Formula & Space group & measured & Theory & Result \\
\hline
TlAlCr2O8 & C2/m & - & r²SCAN & conduction-band density-of-states effective mass 3.8 m₀; CB effective density of states at 300 K 1.9e+20 per cm³; energy separation to the next conduction band 0.20 eV; effective mass of holes 2.6 m₀; DOS effective mass m*_DOS (holes) 9.0 m₀; hole effective density of states (Nv) at 300 K 6.8e+20 per cm³ \\
Ca2HfSnN4 & P2/m & - & r²SCAN & conduction-band density-of-states effective mass 0.47 m₀; CB effective density of states at 300 K 8e+18 per cm³; energy separation to the next conduction band 0.26 eV; effective mass of holes 0.60 m₀; DOS effective mass m*_DOS (holes) 0.92 m₀; hole effective density of states (Nv) at 300 K 2.2e+19 per cm³ \\
Ni5O4(AsO4)2 & C2 & - & r2SCAN+U & conduction-band density-of-states effective mass 3.2 m₀; CB effective density of states at 300 K 1.4e+20 per cm³; energy of the next same-spin conduction band above the lowest conduction band 0.25 eV; energy distance to the bottom of the conduction band of opposite spin 0.58 eV; effective mass of holes 8.4 m₀; DOS effective mass m*_DOS (holes) 6.1 m₀ \\
AgPuF5 & C2/c & - & r²SCAN & conduction-band density-of-states effective mass 13 m₀; CB effective density of states at 300 K 1.1e+21 per cm³; energy of the next same-spin conduction band above the lowest conduction band 0.00 eV; energy distance to the bottom of the conduction band of opposite spin 1.07 eV; effective mass of holes 10 m₀; DOS effective mass m*_DOS (holes) 5.9 m₀ \\
AlSiP3 & Pnma & - & r²SCAN & conduction-band density-of-states effective mass 0.50 m₀; CB effective density of states at 300 K 8.9e+18 per cm³; energy separation to the next conduction band 0.00 eV; effective mass of holes 0.47 m₀; DOS effective mass m*_DOS (holes) 1.1 m₀; hole effective density of states (Nv) at 300 K 2.7e+19 per cm³ \\
RbGeCl3 (rubidium germanium chloride) & P2_1/m & - & r2SCAN+rVV10 & conduction-band density-of-states effective mass 2.6 m₀; CB effective density of states at 300 K 1.1e+20 per cm³; energy separation to the next conduction band 0.03 eV; effective mass of holes 2.7 m₀; DOS effective mass m*_DOS (holes) 5.3 m₀; hole effective density of states (Nv) at 300 K 3.1e+20 per cm³ \\
BaPbCr2O8 & C2/m & - & r²SCAN & conduction-band density-of-states effective mass 2.6 m₀; CB effective density of states at 300 K 1e+20 per cm³; energy separation to the next conduction band 0.19 eV; effective mass of holes 6.4 m₀; DOS effective mass m*_DOS (holes) 8.8 m₀; hole effective density of states (Nv) at 300 K 6.5e+20 per cm³ \\
CaCr2O6 & C2/m & - & r2SCAN+U & conduction-band density-of-states effective mass 11 m₀; CB effective density of states at 300 K 9.7e+20 per cm³; energy of the next same-spin conduction band above the lowest conduction band 0.00 eV; effective mass of holes 3.2 m₀; DOS effective mass m*_DOS (holes) 8.7 m₀; hole effective density of states (Nv) at 300 K 6.4e+20 per cm³ \\
LiV(HPO4)2 & P2_12_12 & - & r2SCAN+U & conduction-band density-of-states effective mass 7.9 m₀; CB effective density of states at 300 K 5.6e+20 per cm³; energy of the next same-spin conduction band above the lowest conduction band 0.00 eV; energy distance to the bottom of the conduction band of opposite spin 1.30 eV; effective mass of holes 3.3 m₀; DOS effective mass m*_DOS (holes) 2.0 m₀ \\
K2BiSbS4 & P2/m & - & r2SCAN+rVV10 & conduction-band density-of-states effective mass 0.43 m₀; CB effective density of states at 300 K 7.1e+18 per cm³; energy separation to the next conduction band 1.13 eV; effective mass of holes 1.8 m₀; DOS effective mass m*_DOS (holes) 9.4 m₀; hole effective density of states (Nv) at 300 K 7.2e+20 per cm³ \\
Na3Sr3Sb2As & P-62m & - & r2SCAN+rVV10 & conduction-band density-of-states effective mass 0.52 m₀; CB effective density of states at 300 K 9.3e+18 per cm³; energy separation to the next conduction band 0.02 eV; effective mass of holes 0.39 m₀; DOS effective mass m*_DOS (holes) 0.68 m₀; hole effective density of states (Nv) at 300 K 1.4e+19 per cm³ \\
Sr6YAl(BO3)6 & R-3 & - & r²SCAN & conduction-band density-of-states effective mass 0.53 m₀; CB effective density of states at 300 K 9.6e+18 per cm³; energy separation to the next conduction band 0.43 eV; effective mass of holes 18 m₀; DOS effective mass m*_DOS (holes) 20 m₀; hole effective density of states (Nv) at 300 K 2.2e+21 per cm³ \\
C16H12N2 & P21/c & - & r2SCAN+rVV10 & conduction-band density-of-states effective mass 7.5 m₀; CB effective density of states at 300 K 5.2e+20 per cm³; energy separation to the next conduction band 0.00 eV; effective mass of holes 6.4 m₀; DOS effective mass m*_DOS (holes) 8.2 m₀; hole effective density of states (Nv) at 300 K 5.8e+20 per cm³ \\
RaYF5 & C2/c & - & r²SCAN & conduction-band density-of-states effective mass 0.55 m₀; CB effective density of states at 300 K 1e+19 per cm³; energy separation to the next conduction band 0.50 eV; effective mass of holes 9.6 m₀; DOS effective mass m*_DOS (holes) 9.8 m₀; hole effective density of states (Nv) at 300 K 7.7e+20 per cm³ \\
AgCoIO6 & C2 & - & r²SCAN & conduction-band density-of-states effective mass 2.9 m₀; CB effective density of states at 300 K 1.3e+20 per cm³; energy of the next same-spin conduction band above the lowest conduction band 0.11 eV; effective mass of holes 5.4 m₀; DOS effective mass m*_DOS (holes) 5.8 m₀; hole effective density of states (Nv) at 300 K 3.5e+20 per cm³ \\
C8H8FNO2 & P21/c & - & r2SCAN+rVV10 & conduction-band density-of-states effective mass 6.6 m₀; CB effective density of states at 300 K 4.2e+20 per cm³; energy separation to the next conduction band 0.00 eV; effective mass of holes 8.6 m₀; DOS effective mass m*_DOS (holes) 11 m₀; hole effective density of states (Nv) at 300 K 9.7e+20 per cm³ \\
Zr3Ni4Bi2Sb2 & I-42m & - & r²SCAN & conduction-band density-of-states effective mass 0.84 m₀; CB effective density of states at 300 K 1.9e+19 per cm³; energy separation to the next conduction band 0.02 eV; effective mass of holes 0.62 m₀; DOS effective mass m*_DOS (holes) 1.8 m₀; hole effective density of states (Nv) at 300 K 6.2e+19 per cm³ \\
Ca3PdSb2 & Pnma & - & r2SCAN+rVV10 & conduction-band density-of-states effective mass 0.91 m₀; CB effective density of states at 300 K 2.2e+19 per cm³; energy separation to the next conduction band 0.00 eV; effective mass of holes 0.47 m₀; DOS effective mass m*_DOS (holes) 1.9 m₀; hole effective density of states (Nv) at 300 K 6.3e+19 per cm³ \\
Cs2KBi2Br9 & P-3m1 & - & r2SCAN+rVV10 & conduction-band density-of-states effective mass 0.43 m₀; CB effective density of states at 300 K 7e+18 per cm³; energy separation to the next conduction band 0.49 eV; effective mass of holes 1.3 m₀; DOS effective mass m*_DOS (holes) 3.6 m₀; hole effective density of states (Nv) at 300 K 1.7e+20 per cm³ \\
La2TeS2 & P-3m1 & - & r2SCAN+rVV10 & conduction-band density-of-states effective mass 1.0 m₀; CB effective density of states at 300 K 2.7e+19 per cm³; energy separation to the next conduction band 0.85 eV; effective mass of holes 0.73 m₀; DOS effective mass m*_DOS (holes) 0.67 m₀; hole effective density of states (Nv) at 300 K 1.4e+19 per cm³ \\
C16H11N4O3Re & P-1 & - & r2SCAN+rVV10 & conduction-band density-of-states effective mass 9.6 m₀; CB effective density of states at 300 K 7.5e+20 per cm³; energy separation to the next conduction band 0.07 eV; effective mass of holes 36 m₀; DOS effective mass m*_DOS (holes) 13 m₀; hole effective density of states (Nv) at 300 K 1.2e+21 per cm³ \\
Ca2CeHfP4 & P2/m & - & r²SCAN & conduction-band density-of-states effective mass 0.55 m₀; CB effective density of states at 300 K 1e+19 per cm³; energy separation to the next conduction band 0.01 eV; effective mass of holes 0.69 m₀; DOS effective mass m*_DOS (holes) 0.90 m₀; hole effective density of states (Nv) at 300 K 2.2e+19 per cm³ \\
Cs3SrCr2Cl9 & C2 & - & r2SCAN+U+rVV10 & conduction-band density-of-states effective mass 1.5 m₀; CB effective density of states at 300 K 4.5e+19 per cm³; energy of the next same-spin conduction band above the lowest conduction band 0.65 eV; energy distance to the bottom of the conduction band of opposite spin 2.31 eV; effective mass of holes 2.7 m₀; DOS effective mass m*_DOS (holes) 1.4 m₀ \\
NaTl2MnBr6 & P-1 & - & r2SCAN+U+rVV10 & conduction-band density-of-states effective mass 2.9 m₀; CB effective density of states at 300 K 1.3e+20 per cm³; energy of the next same-spin conduction band above the lowest conduction band 3.55 eV; energy distance to the bottom of the conduction band of opposite spin 2.81 eV; effective mass of holes 2.3 m₀; DOS effective mass m*_DOS (holes) 4.1 m₀ \\
C6H4N10S2Zn & C2/c & - & r2SCAN+rVV10 & conduction-band density-of-states effective mass 3.1 m₀; CB effective density of states at 300 K 1.4e+20 per cm³; energy separation to the next conduction band 0.00 eV; effective mass of holes 6.9 m₀; DOS effective mass m*_DOS (holes) 9.7 m₀; hole effective density of states (Nv) at 300 K 7.5e+20 per cm³ \\
FeCmO3 & Pnma & - & r2SCAN+U & conduction-band density-of-states effective mass 7.1 m₀; CB effective density of states at 300 K 4.7e+20 per cm³; energy of the next same-spin conduction band above the lowest conduction band 0.00 eV; effective mass of holes 5.4 m₀; DOS effective mass m*_DOS (holes) 10 m₀; hole effective density of states (Nv) at 300 K 7.9e+20 per cm³ \\
WSe6AtCl6 & P-1 & - & r2SCAN+rVV10 & conduction-band density-of-states effective mass 2.9 m₀; CB effective density of states at 300 K 1.2e+20 per cm³; energy of the next same-spin conduction band above the lowest conduction band 0.09 eV; effective mass of holes 7.4 m₀; DOS effective mass m*_DOS (holes) 7.8 m₀; hole effective density of states (Nv) at 300 K 5.5e+20 per cm³ \\
MgZnPo2 & I-42d & - & r2SCAN+rVV10 & conduction-band density-of-states effective mass 0.068 m₀; CB effective density of states at 300 K 4.4e+17 per cm³; energy separation to the next conduction band 1.43 eV; effective mass of holes 0.62 m₀; DOS effective mass m*_DOS (holes) 1.5 m₀; hole effective density of states (Nv) at 300 K 4.5e+19 per cm³ \\
Na2Ni2ZrS4 & P-1 & - & r²SCAN & conduction-band density-of-states effective mass 0.69 m₀; CB effective density of states at 300 K 1.4e+19 per cm³; energy of the next same-spin conduction band above the lowest conduction band 0.17 eV; effective mass of holes 0.82 m₀; DOS effective mass m*_DOS (holes) 4.4 m₀; hole effective density of states (Nv) at 300 K 2.3e+20 per cm³ \\
Lu2GeBr2 & R-3m & - & r2SCAN+rVV10 & conduction-band density-of-states effective mass 2.6 m₀; CB effective density of states at 300 K 1.1e+20 per cm³; energy separation to the next conduction band 2.39 eV; effective mass of holes 0.92 m₀; DOS effective mass m*_DOS (holes) 2.2 m₀; hole effective density of states (Nv) at 300 K 8.2e+19 per cm³ \\
GeS & P42/mnm & GeS (orthorhombic layered, Pnma): hole mass 2.44 m_e (along c, 77 K, ARPES) & r²SCAN & conduction-band density-of-states effective mass 0.49 m₀; CB effective density of states at 300 K 8.7e+18 per cm³; energy separation to the next conduction band 0.00 eV; effective mass of holes 0.13 m₀; DOS effective mass m*_DOS (holes) 0.29 m₀; hole effective density of states (Nv) at 300 K 3.9e+18 per cm³ \\
Tl2InSbBr6 & R3 & - & r2SCAN+rVV10 & conduction-band density-of-states effective mass 4.6 m₀; CB effective density of states at 300 K 2.4e+20 per cm³; energy separation to the next conduction band 0.15 eV; effective mass of holes 0.76 m₀; DOS effective mass m*_DOS (holes) 0.71 m₀; hole effective density of states (Nv) at 300 K 1.5e+19 per cm³ \\